According to PET-OMat-S (machine-learned potential), In4AuNi (space group P4/mmm, no. 123) has a B0 of 60 GPa. At the r2SCAN+rVV10 level, C4H4CdN4O6 (space group P21/c, no. 14) shows a B0 of 24 GPa. At the r²SCAN level, La8CoAl2 (space group C2/m) shows a B0 of 40 GPa. According to r²SCAN, half-Heusler CoZrSb has a B0 of 146 GPa. Experimentally, it has a bulk modulus of 135 GPa. According to HSE06+D3(BJ), Pb2MgI6 (space group C2/m, no. 12) has a B0 of 18 GPa. At the SevenNet-0 (machine-learned potential) level, Ir8Mo (space group I4/mmm, no. 139) shows a B0 of 320 GPa. According to PBEsol, Zn2YAl (space group Fm-3m, no. 225) has a B0 of 80 GPa. At the r2SCAN+U level, perovskite USrO3 shows a B0 of 124 GPa. At the r²SCAN level, Sn4PdCo2 (space group R-3m, no. 166) shows a B0 of 106 GPa. At the r²SCAN level, CaSeO3 (space group P21/c, no. 14) shows a B0 of 62 GPa. At the r²SCAN level, AlRu4Hf2Sc (space group R-3m, no. 166) shows a B0 of 195 GPa. According to PET-OMat-S (machine-learned potential), PdRhCaGe2 (space group I-4m2, no. 119) has a B0 of 89 GPa.